DFT results

According to r²SCAN, HfIn (P2/m) has a ΔE_hull of 60 meV atom⁻¹, a cohesive energy Ec of 4.58 eV per atom, a total DOS at the Fermi energy of 0.72 per eV per atom, a band-structure Sommerfeld coefficient γ_band of 3.38 mJ/(mol K²), a mass per unit volume of 11.33 g/cm³ and an energy of formation including the spin-orbit interaction of -0.199 eV per atom.
According to r²SCAN, VW₂Mo₂ (No. 12) has a ΔE_hull of 19 meV atom⁻¹, a cohesive energy Ec of 6.45 eV per atom, a total DOS at the Fermi energy of 0.43 per eV per atom, a band-structure Sommerfeld coefficient γ_band of 5.10 mJ/(mol K²), a mass per unit volume of 13.28 g/cm³ and an energy of formation including the spin-orbit interaction of -0.067 eV per atom.
According to r²SCAN, FePd₆Cu₃ (No. 11) has a ΔE_hull of 37 meV atom⁻¹, a cohesive energy Ec of 4.21 eV per atom, a total DOS at the Fermi energy of 0.41 per eV per atom, a band-structure Sommerfeld coefficient γ_band of 9.6 mJ/(mol K²) and a mass per unit volume of 10.65 g/cm³.
According to r²SCAN, TaRhIr2 (P4/mmm) has a ΔE_hull of 0.0 meV atom⁻¹, a cohesive energy Ec of 7.64 eV per atom, a total DOS at the Fermi energy of 0.34 per eV per atom, a band-structure Sommerfeld coefficient γ_band of 3.20 mJ/(mol K²), a mass per unit volume of 18.9 g/cm³ and an energy of formation including the spin-orbit interaction of -0.726 eV per atom.
At the r²SCAN level, LaCuSi2 (Cmcm) shows a ΔE_hull of 3 meV atom⁻¹, a cohesive energy Ec of 4.95 eV per atom, a total DOS at the Fermi energy of 0.25 per eV per atom, a band-structure Sommerfeld coefficient γ_band of 2.40 mJ/(mol K²) and a mass per unit volume of 5.75 g/cm³.
At the r²SCAN+U level, NaTiF₄ (No. 60) shows a constant-volume heat capacity at 50 K of 24.6 J/(mol K), a constant-volume heat capacity at 100 K of 64.2 J/(mol K), a constant-volume heat capacity at 200 K of 108.0 J/(mol K), a constant-volume heat capacity at 298 K of 126.6 J/(mol K), a constant-volume heat capacity at 600 K of 142.8 J/(mol K) and a constant-volume heat capacity at 1000 K of 147.0 J/(mol K).
According to PBEsol+DMFT, Y₂TiLi₆ (No. 191) has a linear specific heat coefficient γ of 44.658 mJ/(mol K²).
According to r²SCAN, Ti₃FeNi₂ (No. 123) has a ΔE_hull of 39 meV atom⁻¹, a cohesive energy Ec of 4.97 eV per atom, a total DOS at the Fermi energy of 0.80 per eV per atom, a band-structure Sommerfeld coefficient γ_band of 11.28 mJ/(mol K²) and a mass per unit volume of 6.59 g/cm³.
At the r²SCAN+rVV10, quasi-harmonic to first order, at constant pressure, with the electrons' part, if any level, IrSb2 (P21/c) shows a heat capacity at constant pressure at 300 K (r2SCAN) of 71.7 J/(mol K).
Experiment gives Cs2UO4 (I4/mmm) a heat capacity of 152.7 J/(mol K) (298.15 K, calorimetry). According to r²SCAN, Cs2UO4 (I4/mmm) has a constant-volume heat capacity at 50 K of 53.9 J/(mol K), a constant-volume heat capacity at 100 K of 95.2 J/(mol K), a constant-volume heat capacity at 200 K of 135.1 J/(mol K), a constant-volume heat capacity at 298 K of 151.9 J/(mol K), a constant-volume heat capacity at 600 K of 168.0 J/(mol K) and a constant-volume heat capacity at 1000 K of 172.2 J/(mol K).
At the r²SCAN level, Mg4Pd5Al (P4/mmm) shows a ΔE_hull of 2 meV atom⁻¹, a cohesive energy Ec of 3.86 eV per atom, a total DOS at the Fermi energy of 0.31 per eV per atom, a band-structure Sommerfeld coefficient γ_band of 7.3 mJ/(mol K²) and a mass per unit volume of 7.07 g/cm³.
According to r²SCAN, Y₄PtAl₃ (No. 25) has a ΔE_hull of 38 meV atom⁻¹, a cohesive energy Ec of 4.80 eV per atom, a total DOS at the Fermi energy of 0.61 per eV per atom, a band-structure Sommerfeld coefficient γ_band of 11.52 mJ/(mol K²), a mass per unit volume of 5.43 g/cm³ and an energy of formation including the spin-orbit interaction of -0.679 eV per atom.
According to r²SCAN, rhombohedral perovskite BiAlO₃ has a frequency of the lowest Γ-point optical mode (negative values denote imaginary frequencies) of 79.71 cm-1, an isotropically averaged linear thermal expansion coefficient (TEC) at 300 K of 7.253 ×10⁻⁶ K⁻¹, a mean Gruneisen parameter ⟨γ⟩ (300 K) of 1.048, a CP(T = 300 K) of 95.30 J/(mol K) and a 298.15 K entropy of 98.05 J/(mol K).
At the r²SCAN level, Ni₂In shows a relative volume of formation of -13.8 %, a ΔHf of -2.994 kJ/mol, an energy above competing phases of 39 kJ/mol, an elastic modulus of 90.1 GPa, an incompressibility of 155 GPa and a polycrystalline shear modulus of 32 GPa.
According to r²SCAN, Mg₆Ag₅Ge (No. 10) has a ΔE_hull of 50 meV atom⁻¹, a cohesive energy Ec of 2.56 eV per atom, a total DOS at the Fermi energy of 0.31 per eV per atom, a band-structure Sommerfeld coefficient γ_band of 8.8 mJ/(mol K²) and a mass per unit volume of 5.77 g/cm³.
At the r²SCAN+rVV10, harmonic, at constant volume level, Ba₂AuSb (No. 225) shows a lattice specific heat at 298 K in the harmonic approximation (r2SCAN) of 98.8 J/(mol K).
According to PBEsol+DMFT, V3Ni (Pm-3n) has a linear specific heat coefficient γ of 18.272 mJ/(mol K²).
According to PBEsol+DMFT, NiTe (No. 166) (+1% uniaxial strain along [1-100]) has a linear specific heat coefficient γ of 3.992 mJ/(mol K²).
According to r²SCAN, La₃Cu₈Zn (No. 156) has a ΔE_hull of 97 meV atom⁻¹, a cohesive energy Ec of 3.80 eV per atom, a total DOS at the Fermi energy of 0.60 per eV per atom, a band-structure Sommerfeld coefficient γ_band of 16.8 mJ/(mol K²) and a mass per unit volume of 8.00 g/cm³.
According to PBEsol+DMFT, WAg2Ni2 (C2/m) (-1% biaxial strain in the (001) plane) has a linear specific heat coefficient γ of 2.660 mJ/(mol K²).
According to PBEsol+DMFT, a thin (0001)-oriented layer of Ir₄Co (about 11 Å thick ({111} on the underlying cubic axes), with Ru for the outermost Ir) has a linear specific heat coefficient γ of 26.430 mJ/(mol K²).
At the GGA-PBEsol level, K₄CdBi₂ (No. 166) shows a 298.15 K entropy of 372.96 J/(mol K).
At the r²SCAN+rVV10 level, PaCl₅ (No. 15) shows a constant-volume heat capacity at 50 K of 62.4 J/(mol K), a constant-volume heat capacity at 100 K of 99.6 J/(mol K), a constant-volume heat capacity at 200 K of 130.2 J/(mol K), a constant-volume heat capacity at 298 K of 139.8 J/(mol K), a constant-volume heat capacity at 600 K of 147.0 J/(mol K) and a constant-volume heat capacity at 1000 K of 148.8 J/(mol K).
At the r²SCAN level, Sr₁₀InRu₄O₂₀ (No. 87) shows a ΔE_hull of 1 meV atom⁻¹, a cohesive energy Ec of 5.32 eV per atom, a total DOS at the Fermi energy of 0.05 per eV per atom, a band-structure Sommerfeld coefficient γ_band of 4.5 mJ/(mol K²) and a mass per unit volume of 5.79 g/cm³.